DFT results

wurtzite BP (space group P63mc); r2SCAN+rVV10; cell volume per atom: 12 Å^3/atom; vs measured: BP (F-43m): volume = 11.68 Å³/atom (diffraction)
monoclinic Ag2ZnSnS3Se (space group Cm); vdW-DF3-opt1; cell volume per atom: 23 Å^3/atom
Sr2Ni2GaGe (space group P4mm); SevenNet-l3i5 (machine-learned potential); cell volume per atom: 24 Å^3/atom
hexagonal ZrO; TM; cell volume per atom: 13 Å^3/atom; vs measured: ZrO (Fm-3m): volume = 12.33 Å³/atom (diffraction)
rhombohedral Sn7S6Se (space group R-3), biaxial ε∥ = +1.5%, (11-20) plane; r2SCAN; cell volume per atom: 25 Å^3/atom
trigonal Co2In2Si3 (space group P3m1); r2SCAN; cell volume per atom: 16 Å^3/atom
Zn4MnTe4Se (space group I-4); r2SCAN+rVV10; cell volume per atom: 27 Å^3/atom
trigonal HgGeS (space group P3m1); r2SCAN+rVV10; cell volume per atom: 25 Å^3/atom
tetragonal MnFe2Co (space group I4/mmm); r2SCAN; cell volume per atom: 12 Å^3/atom
In0.367Al0.633N (space group P63mc), random alloy; r2SCAN; cell volume per atom: 12 Å^3/atom
rhombohedral Mg4ZnSe2Te3 (space group R3m); HSE06; cell volume per atom: 30 Å^3/atom
orthorhombic ordered AlP0.25As0.75 (space group Pmm2), under uniaxial strain of -3% in the [001] direction; PBEsol; cell volume per atom: 22 Å^3/atom
monoclinic WReS2Te2 (space group Cm), 4 GPa; LDA; cell volume per atom: 19 Å^3/atom
monoclinic Y6SiSe3S2 (space group C2/m); r2SCAN; cell volume per atom: 23 Å^3/atom
monoclinic Tl3TmSc2Te6 (space group C2/m); r2SCAN+rVV10; cell volume per atom: 32 Å^3/atom
zinc-blende ZnSe; r2SCAN; cell volume per atom: 23 Å^3/atom; vs measured: volume = 22.76 Å³/atom (diffraction)